Computed values

compound; symmetry; system; method; remark; result; measured
thoreaulite (SnTa2O6); -; Sb(Sn), optimal growth conditions for forming the defect; r2SCAN with HSE06 band edges; further charges may be stable; defect formation energy ΔHD,q (q = +1, EF = EV) -1.48 eV; -
Ag2 F7 Tl2; #65; -; r2SCAN meta-GGA; -; "position of the reflectivity dip 420 nm; reflectivity at the bottom of the spectral dip 4 %"; -
Cu2 Mg1 Y2; #65; -; r2SCAN meta-GGA; -; "modulus of rigidity 19.5 GPa; E 52.7 GPa; Poisson's ratio (μ) 0.35; theoretical density 4.99 g/cm³; modulus of hydrostatic compression 57.9 GPa; universal elastic anisotropy (AU) 3.2"; -
LaYPd4Si4; P4/mmm; -; r2SCAN meta-GGA; -; "unscreened free-carrier plasma energy ħω_p 5.17 eV; minimum unscreened ħω_p over polarizations 4.51 eV; lowest plasmon energy 14.63 eV; plasmonic quality factor −ε1/ε2 at 633 nm 0.49; solar absorptance of an opaque sample 40 %; visible transmittance T_vis at a film thickness of 10 nm 44 %"; -
pyrite-type SiAs2; -; valence-band holes; r2SCAN+SOC; The undoped crystal's own electrons and holes change the coefficient by 10 μV/K or more up to 10²¹ per cm³ at 300 K, up to 10²¹ at 600 K and up to 10²¹ at 900 K, and the second set's often at heavier doping and lower temperature too. Those values hang on the overlap, and on giving electrons and holes the same relaxation time. r2SCAN can close a real gap. HSE06 gives these bands no gap; "max. power factor/τ (T = 300 K) 0.59 ×10¹⁰ W/(m K² s); max. power factor/τ (T = 600 K) 1.8 ×10¹⁰ W/(m K² s); max. power factor/τ (T = 900 K) 2.8 ×10¹⁰ W/(m K² s)"; -
Ce1 Li1 Sb2; #129; -; r2SCAN+rVV10; -; magnetization 0.089 T; -
a-(SiO2)0.701(B2O3)0.26(Li2O)0.039; -; -; r2SCAN+rVV10; a learned potential made the glass; "specific heat capacity in the harmonic approximation at 100 K 0.293 J g⁻¹ K⁻¹; specific heat capacity in the harmonic approximation at 150 K 0.448 J g⁻¹ K⁻¹; specific heat capacity in the harmonic approximation at 200 K 0.583 J g⁻¹ K⁻¹; specific heat capacity in the harmonic approximation at 250 K 0.700 J g⁻¹ K⁻¹; specific heat capacity in the harmonic approximation at 300 K 0.800 J g⁻¹ K⁻¹; specific heat capacity in the harmonic approximation at 400 K 0.960 J g⁻¹ K⁻¹"; -
Mg2 Se1 Te1; #160; -; r2SCAN's bands fitted to HSE06's (with spin-orbit coupling); -; band-gap energy of the bands employed, from HSE06 with spin-orbit coupling (SOC) 2.34 eV; -
Au1 Ca1 O6 Se2; #15; -; r2SCAN meta-GGA; -; "electron effective mass mn* (density of states) 14 m₀; Nc at 300 K 1.3e+21 cm^-3; energy separation to the next conduction band of the same spin 0.00 eV; hole DOS mass mdh 19 m₀; effective density of states for holes at T = 300 K 2.1e+21 cm^-3; valence-band separation Ev1 − Ev2 within the VBM spin channel 0.00 eV"; -
CeAc2CuS5; Cmc21; -; r2SCAN meta-GGA; -; "magnitude of the Ce spin magnetic moment with spin-orbit coupling 0.95 μB; spin contribution to the total magnetic moment with SOC 0.96 μB per formula unit"; -
S3 V1; #11; 600 K; r2SCAN+rVV10; -; "lattice thermal conductivity κL in the a direction 4.2 W m⁻¹ K⁻¹; b-direction phonon thermal conductivity kph 6.1 W m⁻¹ K⁻¹; lattice thermal conductivity along the c axis 0.74 W m⁻¹ K⁻¹"; -
MnRhTiO6; P-31c; -; HSE06 hybrid DFT; -; "magnitude of the largest Mn magnetic moment within atomic spheres 2.69 μB; magnitude of the largest Rh magnetic moment within atomic spheres 0.51 μB"; -
Rh6 Sn1 V1; #123; -; r2SCAN meta-GGA; -; "imaginary dielectric function ε2 (interband only) at 0.5 eV 80; imaginary dielectric function ε2 (interband only) at 0.75 eV 51; imaginary dielectric function ε2 (interband only) at 1 eV 61; imaginary dielectric function ε2 (interband only) at 1.25 eV 67; imaginary dielectric function ε2 (interband only) at 1.5 eV 63; imaginary dielectric function ε2 (interband only) at 2 eV 51"; -
Ge2 S6 Se4 Sn3; #156; -; HSE06+D3(BJ); -; theoretical band gap Eg 0.85 eV; -
I4 In1 Rb3; #65; -; r2SCAN+rVV10 shifted to the HSE06 gap; -; "refractive index n (λ → ∞) 1.88; ε∞ 3.53; refractive index at a wavelength of 589 nm 1.95; double refraction at long wavelengths 0.008; 589 nm birefringence 0.009; Abbe's number 15"; -
Ag2 Au1 Ge1 Se4; #82; -; r2SCAN+rVV10; -; ΔEf -0.10 eV atom⁻¹; -
ferrosilite (FeSiO3); #61; -; HSE06+D3; D3 may have made this false; "lattice parameter a 5.217 angstrom; unit-cell parameter b 18.367 angstrom; c 9.009 angstrom"; a = 5.237, b = 18.418, c = 9.078 Å (297 K, diffraction, on the paper's own axes)
Cl8 Rb1 Tl1 V2; #148; -; r2SCAN+U+rVV10 shifted to the HSE06 gap; -; "n⊥c (λ = 589 nm) 1.82; refractive index nc at 589 nm 1.81"; -
Fe69Hf16Co15 amorphous alloy (at.%); -; -; r2SCAN meta-GGA; a learned potential made the glass; "density (d) 9.497 g/cm³; ⟨CN⟩ 12.59; average nearest-neighbor bond length 2.666 angstrom; formation energy 0.017 eV atom⁻¹"; -
LiBiSeS; R3m; -; r2SCAN meta-GGA; -; "magnitude of CQ(Bi) 34.4 MHz; highest-frequency Bi NQR line 5.73 MHz; selenium electric field gradient (Vzz) 3.45 ×10²¹ V/m²; EFG asymmetry parameter η at the Se site 0.00; sulfur electric field gradient (Vzz) 0.043 ×10²¹ V/m²; EFG asymmetry parameter η at the S site 0.00"; -
Ga2Te5 (100) contacted by AlB2-type YSi2 (11-20); -; -; r2SCAN+rVV10 with HSE06 band edges; this method failed a lab check: a barrier's change between two metals on one substrate; "barrier height ΦBn 1.22 eV; barrier height ΦBp 0.27 eV"; -
Rb3CaV2O8; C2/m; -; r2SCAN meta-GGA; -; valence-band separation Ev1 − Ev2 within the VBM spin channel 0.00 eV; -
Bi1 In1 S3; #11; Mg(In), optimal growth conditions for forming the defect; r2SCAN+rVV10 with HSE06 band edges; -; formation energy (EF = Eg/2) 0.38 eV; -
Ba1 In2 Rh1; #63; -; r2SCAN meta-GGA; -; "C44 29.4 GPa; C55 48.3 GPa; C66 24.3 GPa"; -